First-principles data

half-Heusler TiNiSn [F-43m], (110) surface, ending in TiNiSn over TiNiSn; r²SCAN; ESS − EV (filled surface states) 0.18 eV; E_CBM − ESS (lowest unoccupied surface state) 0.15 eV; half the trace of the surface stress tensor (tensile positive) 1.1 N/m
PdSb in contact with AlGaSb₂(001); r²SCAN; areal energy density of the interface 0.64 J/m2
rock-salt calcium telluride [Fm3̄m]; vdW-DF-cx; atomic volume 31.5 Å³/atom [expt.: volume = 31.93 Å³/atom (diffraction)]
Hg₂SnSe₄ [I4̄], (110) slab, terminated by a half layer of Se, with Hg beneath and, on the other side, terminated by a half layer of Se, with Se and HgSn beneath; r2SCAN+rVV10; surface energy averaged over both terminations 0.46 J/m2; ESS − EV (filled surface states) 0.22 eV; directionally averaged mean tensile surface stress f 0.2 N/m